DFT results

When monoclinic La3Si2O [#15] is calculated with DFT (r2SCAN), the electrons per atom (filled shells, La 5d) is 1.9, the band centre from the Fermi level (filled shells, La 5d) is -2.66 eV, the electrons per atom (filled shells, La 4f) is 0.2, the band centre from the Fermi level (filled shells, La 4f) is -2.60 eV, the electrons per atom (filled shells, Si 3p) is 2.9 and the band centre from the Fermi level (filled shells, Si 3p) is -2.15 eV.

When orthorhombic GeS(100) covered by chalcopyrite MgGeAs2(110) is calculated with r²SCAN+rVV10 with HSE06 band edges, the valence offset (film less substrate) is -0.152 eV and the conduction offset (film less substrate) is -0.327 eV.

We ran DFT (r2SCAN) on orthorhombic Zr2TiN [#71] and found that its unscreened plasma energy of free electrons is 3.52 eV, its least unscreened plasma energy over polarisations is 2.72 eV, its sunlight absorbed by an opaque piece is 46 %, its daylight through a 10 nm film is 25 % and its mean interband ε2 from 800 to 2500 nm is 26.

We ran DFT (r2SCAN) on tetragonal La2Pt3ZnGe4 [#115] and found that its reflectance (450 nm) is 46 %, its reflectance (550 nm) is 47 %, its reflectance (633 nm) is 42 % and its reflectance (650 nm) is 43 %.

When hexagonal barium disilicide (BaSi2) [#191] is calculated with TM, the volume is 24 Å³/atom. Experiment gives BaSi2 (P6/mmm) a volume of 26.87 Å³/atom (diffraction).

We ran r²SCAN+U on rhombohedral Fe3O2(O2)3 [#166] and found that its density is 4.12 g/cm³.

When trigonal TlPt2S3 [#164] is calculated with HSE06 + SOC, the undoped conductivity over relaxation time (a, 900 K) is 0.0018 ×10¹⁸ per Ω m s and the undoped conductivity over relaxation time (c, 900 K) is 0.0032 ×10¹⁸ per Ω m s.

We ran rev-vdW-DF2 on monoclinic Ag2N2C2SO [#6] and found that its lattice constant a is 3.630 Å, its lattice constant b is 6.564 Å, its lattice constant c is 5.778 Å, its density is 3.810 g/cm³, its mean distance to the nearest neighbour is 1.477 Å and its β of the conventional cell is 90.63 °.

When the (010) surface of Na2AgCl3 [Immm] (11.1 Å film) is calculated with HSEsol, the calculated band gap is 4.2 eV.

When brownmillerite Ca2MnGaO5 [#62] (600 K) is calculated with r²SCAN+U, the median free path (heat carriers) is 7.5 nm, the median speed (heat carriers) is 3.4 km/s and the median lifetime (heat carriers) is 2.2 ps.

We ran DFT (r2SCAN) on hexagonal HfIrGa [#189] and found that its bulk modulus is 188 GPa.

When Ba3PdGa3 [Cmcm] is calculated with DFT (r2SCAN), the absorption of a small sphere in water (400 to 700 nm) is 18 μm²/μm³ and the absorption of a small sphere in water (700 to 1350 nm) is 6.5 μm²/μm³.